W4Zn4Na2SiO16F6 (space group C2/m) by r²SCANh → calculated band gap 4.43 eV
Al3ZnZr2 (space group P63/mmc) by r²SCAN → calculated band gap 0.00 eV
In2PdSrGe (space group I4mm) by r²SCAN → calculated band gap 0.00 eV
Bi2GeTe4 (space group R-3m) by HSE → calculated band gap 1.00 eV [experiment: band gap = 0.23 eV]
gamma-Ag2WO4 (space group Fd-3m) by GGA-PBEsol → calculated band gap 1.47 eV [experiment: band gap = 3.21 eV (powder, diffuse reflectance)]
TlCaBrCl2 (space group Cmcm) by r²SCAN+rVV10 → calculated band gap 4.20 eV
β-magnesium pyrovanadate, (001) plane strained biaxially by +1.5% by r²SCAN → calculated band gap 3.11 eV
InLaS2 (space group R-3m), under biaxial strain of +3% in the (0001) plane, other dimensions fixed by HSE → calculated band gap 2.35 eV